Simulation summary

B2 rhodium aluminide | DFT-r2SCAN | electrical resistivity at 300 K 4.2 uOhm cm
zinc sulfide (space group P63mc), biaxially strained by +0.8% in the (0001) plane | Stillinger-Weber (force field) | volume 19.9 Å³/atom [expt.: unstrained ZnS (16-layer polytype, P63mc): volume 19.78 Å³/atom (diffraction)]
Cu3LaBa2O6 (space group P4/mmm) | DFT-r2SCAN | calculated density 6.36 g cm⁻³ | energy above the convex hull of competing phases -22 meV per atom | cohesion energy 5.16 eV atom⁻¹ | total density of states (TDOS) at EF 0.15 per eV per atom
Al2Re (space group I4/mmm) | DFT-r2SCAN | calculated density 9.25 g cm⁻³ | energy above the convex hull of competing phases 75 meV per atom | cohesion energy 5.20 eV atom⁻¹ | total density of states (TDOS) at EF 0.45 per eV per atom
NiFe2Co2 (space group I4mm) | PET-OMat-S (machine-learned potential) (remark: without LO-TO splitting) | highest phonon wavenumber at q = 0 (without LO–TO splitting) 292 cm^-1
Mo2NbCN2 (space group P-6m2) | DFT-r2SCAN | lowest zone-center optical phonon frequency (negative if imaginary) 170.6 cm^-1 | ρab (phonon-limited, 300 K) 14.47 uOhm cm | phonon contribution to the c-axis resistivity at 300 K 17.23 uOhm cm | electron-phonon coupling parameter 0.274 | electron mean free path at 300 K 10.98 nm
neodymium oxytungstate (space group P212121) | DFT-r2SCAN | calculated density 7.36 g cm⁻³ | energy above the convex hull of competing phases -40 meV per atom [expt.: Nd2WO6 (monoclinic, scheelite-related, C2/c): density 7.55 g/cm³ (single crystal, X-ray density, X-ray diffraction)]
ZnCo2V (space group Fm-3m), transition: Néel | PBE force theorem | force-theorem Weiss temperature 117 K | width of the magnon spectrum from force-theorem calculations 291 meV | magnon velocity from the magnetic force theorem 34.2 km/s